beta-Ga$_2$O$_3$ in C2/m, C at the O position adjacent to Si at the Ga position
functional: PBE0
(+1/0) donor level above the valence band: 3.39 eV
acceptor ionization energy (0/-1): 3.99 eV

Ag$_2$SnSe$_2$S in Cmc2$_1$, neutral Se vacancy, Se-rich
functional: r²SCAN+rVV10
formation energy before relaxation: 2.01 eV
ΔM$_{tot}$: 0.0 Bohr magnetons

Ag$_3$AlTe$_4$ in I$\bar{4}$2m
functional: r²SCAN+rVV10
occupation n_4d per Ag atom: 9.8
Ag 4d-band center vs. E$_F$ (occupied states): -4.14 eV
occupation n_3p per Al atom: 1.9
occupation n_5s per Te atom: 1.8
Te 5s-band center vs. E$_F$ (occupied states): -11.16 eV
occupation n_5p per Te atom: 4.5

Lu$_2$Hf$_2$O$_7$ in C2/m
functional: r²SCAN, from the elastic constants
longitudinal sound velocity v$_l$ (polycrystalline average): 4.47 km s⁻¹
S-wave velocity V$_S$ of the polycrystalline aggregate: 1.93 km s⁻¹
Θ$_D$ (elastic): 241 K

TmAgSe$_2$ in P2$_1$2$_1$2$_1$, Br at the Se position, site 4a at 0.23 0.58 0.73
functional: hybrid DFT (HSE06)
remark: 4f levels left out
(+1/0) donor level above the valence band: 2.01 eV
donor ionization energy (+1/0): 0.04 eV

Nb$_5$Fe in P4/mmm
functional: DFT (r2SCAN)
formation energy per atom: 0.0 eV per atom

Sr$_8$In$_3$ in P$\bar{1}$
functional: DFT (r2SCAN)
mean Bader atomic volume of strontium: 27.6 Å³
mean Bader atomic volume of indium: 76.3 Å³

Mg2Ag3 in I4/mmm
functional: DFT (r2SCAN)
minimum Mg–Ag interatomic distance: 2.83 Å

BaPdPt$_2$Ga$_4$ in R$\bar{3}$m
functional: DFT (r2SCAN)
electric field gradient asymmetry η at the barium nucleus: 0.00
electric field gradient asymmetry η at the palladium nucleus: 0.00

rock-salt CaO in Fm$\bar{3}$m
functional: rev-vdW-DF2
modulus of elasticity in shear (isotropic): 79.9 GPa
orientation-averaged Young's modulus: 194 GPa
isotropic Poisson's ratio: 0.212
single-crystal elastic constant C11: 225 GPa
single-crystal elastic constant C12: 55.8 GPa
single-crystal elastic constant C13: 55.8 GPa
expt.: shear modulus = 80.59 GPa (lime, 298 K), Young's modulus = 181 GPa (polycrystal, 273 K), Poisson's ratio = 0.21 (polycrystal, 298 K), C11 = 226 GPa, C12 = 62.4 GPa (298 K, quoted from Dragoo and Spain)

antifluorite Mg$_2$Ge, +1% uniaxial strain along [001]
functional: MN12-SX
calculated minimum direct energy gap: 1.105 eV
median energy of optical transitions: 2.683 eV
expt.: unstrained Mg2Ge (antifluorite, Fm-3m): smallest direct gap = 1.64 eV (E0 transition at k = 0, tentative assignment, electroreflectance)

Gd$_4$BiSbN$_4$ in P4/mmm
functional: DFT-PBEsol
calculated band-gap energy: 0.0 eV

TiNbAu in P4/nmm
functional: DFT (r2SCAN)
elastic stiffness C11: 218 GPa
elastic stiffness C12: 118 GPa
elastic stiffness C13: 133 GPa
elastic stiffness C33: 233 GPa
elastic stiffness C44: 50.5 GPa
elastic stiffness C66: 74.0 GPa

InSiO$_3$ in P$\bar{3}$1m, C at the O position, in the growth that favours it most
functional: r²SCAN with HSE06 band edges
defect formation energy at mid-gap: 5.54 eV

Cr$_3$TeI$_6$Br in P3m1
functional: r²SCAN+U+rVV10
μ$_{0M}$: 0.30 T

La$_3$AlO in Cmcm
functional: r²SCAN+rVV10
fractional change in magnetic moment per fractional change in volume: 11.4
modulus of hydrostatic compression: 56.4 GPa

Mg$_4$Te$_3$O in P$\bar{4}$3m
functional: rVV10
polycrystalline longitudinal sound velocity: 4.153 km s⁻¹
transverse elastic wave velocity in the polycrystal: 1.997 km s⁻¹
Debye temperature from elastic constants: 223.1 K

CsMg$_3$ZnBiAs$_2$ in Pmm2
functional: sX-LDA
calculated band-gap energy: 0.7 eV

W2SSe3 in P-1
functional: rVV10
min. optical phonon freq. at Γ (imag. as negative): 94.62 cm-1

Co$_2$CuAl$_2$ in I4mm
functional: rev-vdW-DF2
average DOS within approximately ±0.4 eV of the Fermi level: 0.595 states/eV per atom

Au$_3$Zn$_5$ in Cmmm
functional: DFT (r2SCAN)
occupation n_5d per Au atom: 9.8
Au 5d-band center vs. E$_F$ (occupied states): -5.33 eV
occupation n_3d per Zn atom: 10
Zn 3d-band center vs. E$_F$ (occupied states): -7.99 eV

orthorhombic Ru$_5$Si$_3$ (010) on top of tetragonal PaAs$_2$ (001)
functional: r²SCAN+rVV10
ideal work of separation: 2.75 J m⁻²
shortest interatomic distance across the interface: 2.47 Å
contact potential difference V$_{CPD}$: 0.01 eV

Ge$_2$TeS$_2$ in Cc
functional: r²SCAN+rVV10
bulk-to-shear modulus ratio: 1.58
compressional wave velocity: 1.98 km s⁻¹
v$_t$: 1.16 km s⁻¹
average sound velocity: 1.29 km s⁻¹
Debye temperature θ$_D$: 120 K
lower limit of lattice thermal conductivity: 0.24 W m⁻¹ K⁻¹

m-HfO$_2$, Sc at the Hf position adjacent to Y at the Hf position
functional: PBE0
remark: the host may rearrange around Sc_Hf–Y_Hf(+2); the host may rearrange around Sc_Hf–Y_Hf(+1)
(+2/+1) double donor level above the valence band: 0.54 eV

Sc$_2$Au$_6$In in C2/m
functional: DFT (r2SCAN)
V$_{zz}$(Sc): -1.51 ×10²¹ V/m²
electric field gradient asymmetry η at the scandium nucleus: 0.39
absolute value of the nuclear quadrupole coupling constant of scandium: 8.03 MHz
maximum scandium nuclear quadrupole resonance (NQR) frequency: 1.69 MHz
V$_{zz}$(In): 2.25 ×10²¹ V/m²

TiNb$_3$Ir$_4$ in P4/mmm
functional: DFT (r2SCAN)
average Bader charge of Ti: 1.56 e
average Bader charge of Nb: 1.23 e
average Bader charge of Ir: -1.31 e

CuInSn in F$\bar{4}$3m
functional: PBEsol + spin-orbit coupling
superconducting gap Δ: 0.025 meV
London magnetic penetration depth: 31 nm
coherence length ξ: 7000 nm
phonon-enhanced Sommerfeld coefficient: 3.5 mJ/(K² mol of formula units)
Fermi-level density of states g(E$_F$) summed over spin: 0.35 per eV per atom
Drude plasma energy: 7.6 eV

TiNb4Sn in Cmmm
functional: DFT (r2SCAN)
shear modulus: 56.3 GPa
Young's modulus of elasticity: 151 GPa
Poisson's ratio σ: 0.34
crystal density: 8.11 g/cm³
modulus of hydrostatic compression: 156 GPa
Ranganathan–Ostoja-Starzewski anisotropy index: 0.29

Mg$_2$Cd$_3$Se$_5$ in I$\bar{4}$m2, Al at the Mg position
functional: hybrid DFT (HSE06)
(+1/0) donor level above the valence band: 2.22 eV
donor ionization energy (+1/0): 0.03 eV

Y2Au6Zn in P-3m1
functional: DFT (r2SCAN)
plasma energy: 5.12 eV
RMS Fermi velocity: 7.41 ×10⁵ m/s
resistivity–mean free path product (ρλ): 14.7 ×10⁻¹⁶ Ω m²
lowest plasma frequency ω$_p$: 4.83 eV
maximum plasma frequency: 5.26 eV
resistivity–mean free path product along the best axis: 14.2 ×10⁻¹⁶ Ω m²

NaNd$_2$OsO$_6$ in P2$_1$/c
functional: DFT (r2SCAN)
net magnetic moment excluding 4f moments: 0.00 μB per formula unit

TlPdGaF$_6$ in P312
functional: r²SCAN shifted to the HSE06 gap
zero-frequency electronic refractive index: 1.59
high-frequency relative permittivity: 2.53
n(589 nm): 1.62
static electronic birefringence: 0.025
Δn(589 nm): 0.027
Abbe coefficient: 35